DFT (r2SCAN) predicts that rhombohedral intermetallic CuAu6 in R-3m has an absorption cross section per unit volume of a small sphere in water from 400 to 700 nm of 34 μm²/μm³ and an absorption cross section per unit volume of a small sphere in water from 700 to 1350 nm of 0.99 μm²/μm³.
r²SCAN+U gives monoclinic NiCo2SiO4 in Cm (300 K) an a-axis lattice thermal conductivity of 6.5 W/(m K), a lattice thermal conductivity along [010] of 10 W/(m K) and a κ_lat (c axis) of 7.0 W/(m K).
DFT (PBEsol) predicts that Mg3Zr9C2N10 in P-3m1 has a shear modulus of 177 GPa and an E of 427 GPa.
DFT (r2SCAN) predicts that monoclinic cerium copper magnesium sulfide (CeCuMgS3) in P2_1/m has a volume per atom of 19.9 A^3/atom.
r²SCAN+rVV10 gives amorphous C68Si14N13H5 at 2.509 g/cm³ (remark: a learned potential made the glass) an E of 251.528 GPa, an average coordination number of 3.254, a mean bond length ⟨d⟩ of 1.571 angstrom, an energy of formation from the elements of 0.231 eV atom⁻¹ and a pressure (p) of -0.077 GPa.
r²SCAN + spin-orbit coupling gives electrons in CsLuW2O8 in P2/c (remark: The electrons are so heavy that they may hop rather than move in bands, which the calculation assumes) a Seebeck coefficient S at T = 900 K and doping concentration 1e+18 cm⁻³ of -774 μV K⁻¹, a Seebeck coefficient S at T = 900 K and doping concentration 1e+19 cm⁻³ of -575 μV K⁻¹, a Seebeck coefficient S at T = 900 K and doping concentration 1e+20 cm⁻³ of -376 μV K⁻¹ and a Seebeck coefficient S at T = 900 K and doping concentration 1e+21 cm⁻³ of -173 μV K⁻¹.
SCAN predicts that orthorhombic ordered GeS0.5Se0.5 in Pmc2_1 has a theoretical smallest valence-to-conduction band gap at the same k-point of 1.260 eV. Measurements on GeS0.5Se0.5 (alloy, Pnma) find a smallest direct gap of 1.38 eV (polarised absorption and photoreflectance).
DFT (r2SCAN) predicts that Sr2Sc2Sn2O in I4/mmm has a bulk modulus B of 56 GPa.
DFT (r2SCAN) gives rhombohedral zinc metasilicate in R-3c a formation energy of -2.30 eV atom⁻¹. Measurements on ZnSiO3 (phase not stated) find a formation enthalpy of -1260 kJ/mol (298 K).
r²SCAN+rVV10 predicts that monoclinic In2GeTe6 in C2/c has a hole mass 25° off [101] of 0.65 m_0, a hole mass along the b-axis of 1.6 m_0 and a hole mass 11° off [10−1] of 2.3 m_0.
r²SCAN+rVV10 predicts that a-Ge10S10Sb28Se52 (remark: a learned potential made the glass) has a material density of 4.69 g/cm3.
r²SCAN + spin-orbit coupling gives MnPtSb in F-43m an orbital moment of Mn for a-axis magnetisation of 0.031 μB and an orbital moment of Pt for a-axis magnetisation of 0.010 μB.
DFT (r2SCAN) predicts that rhombohedral intermetallic LaY3Co8 in R3m has a formation energy of -0.03 eV atom⁻¹.
rVV10 gives a two-dimensional (2D) nanosheet of monoclinic Bi2Sb2S3Te3 in P2/m (thickness of 2 layers) (remark: doubtful: the gap is so narrow that the bands may be inverted) a hole effective mass (harmonic mean over directions) of 0.250 m_0.
r²SCAN+rVV10 predicts that rhombohedral C12H30IN6NaO6 in R-3 has a m_e* in the ab plane of 0.59 m_0 and an electron effective mass m_e* along the c direction of 0.86 m_0.
DFT (r2SCAN) predicts that fluorcaphite (SrCa4(PO4)3F) has a volume per atom of 12.7 A^3/atom.